Computed values

Calculations on MnRh4Zn2Sn in #123 with DFT (r2SCAN) yield a Mn-projected spin moment magnitude from a calculation with spin-orbit coupling of 3.95 Bohr magnetons.
With r2SCAN+rVV10, we obtain for Zn2Nb2Se5 in #1 an atomic volume of 22.1 Å^3/atom.
Calculations on Mn2PdAu2 in C2/m with DFT (r2SCAN) yield a size of the Pd NMR quadrupolar coupling C_Q of 93.3 MHz and a highest nuclear quadrupole resonance frequency of palladium of 25.3 MHz.
With r2SCAN+rVV10 with HSE06 band edges, we obtain for carbon replacing arsenic (C_{As}) in CaAl2Si2-type BaMg2As2 in #164 a (0/-) defect level above the top of the valence band of 0.56 eV and a (0/-) defect level below the bottom of the conduction band of 1.11 eV.
Calculations on BiCo2GaO5 in #63 with HSE06+D3 yield an atomic volume of 10.8 Å^3/atom.
With LAK, we obtain for PtPd2Tl in P4/mmm an enthalpy of formation of -0.10 eV atom⁻¹.
With r2SCAN with HSE06 band edges, we obtain for YSb/AlSb (110) (remark: this method failed a lab check: a barrier's change between two contacts on one III–V crystal; this method failed a lab check: a barrier's change between two nitrides or other such compounds on Si or Ge) a φ_Bn of 1.10 eV and a φ_Bp of 0.473 eV.
Calculations on MgRh2B in #51 with DFT (r2SCAN) yield a L* value of 76, an a* value of 1, a b* (CIELAB color) of 7 and a metric chroma C*_ab of 7.
Calculations on V2OF7 in #8 with r2SCAN+U+rVV10 and HSE06 yield a high-frequency dielectric constant ε_∞ of 2.27, an ionic dielectric constant of 5.18, a refractive index of 1.51, a birefringence of 0.103, a below-gap reflectance of 0.041 and an electronic polarisability of 10.0 Å³ per formula unit.
With DFT (r2SCAN), we obtain for Sr5Rh2Bi in #140 a bulk modulus B of 32 GPa.
With DFT (r2SCAN), we obtain for Cu2AuZn in Pmm2 a Cu-3d N(E_F) per eV per Cu atom of 0.090, an Au-5d N(E_F) per eV per Au atom of 0.083 and a Zn-3d N(E_F) per eV per Zn atom of 0.006.
Calculations on Sr2AgAl3 in Cm with DFT (r2SCAN) yield an elastic tensor component C44 of 33.6 GPa, an elastic tensor component C55 of 19.2 GPa, an elastic tensor component C66 of 34.4 GPa, an elastic tensor component C15 of -2.3 GPa, an elastic tensor component C25 of 5.0 GPa and an elastic tensor component C35 of -5.6 GPa.
Calculations on lithium in an interstitial position (Li_{i}) in Bi2P4O13 in #15 (in the growth limit that most favours this defect) with r2SCAN with HSE06 band edges yield a formation energy at the VBM for charge state +1 of -2.56 eV and a formation energy at the VBM for charge state 0 of 2.22 eV.
Calculations on Cs2KCo3Se6 in C2/m (+1.2% biaxial strain in the (100) plane) with MACE-MPA-0 (machine-learned potential) yield an atomic volume of 23.3 Å^3/atom.
Calculations on ZnTi(BO3)2 in R-3 with a hybrid's calculation of manganese's light (HSE06 ΔSCF on r2SCAN+U's structure, scaled to measurement) yield a Mn²⁺ photoluminescence (PL) energy of 1.85 eV.
With r2SCAN+rVV10, we obtain for CuZn (110) on top of NbSi2 (0001) a W_sep of 3.29 J/m^2, a min(W_sep, 2γ_metal) of 3.23 J/m^2, a contact angle of 0 ° and an interfacial spacing d of 2.08 Å.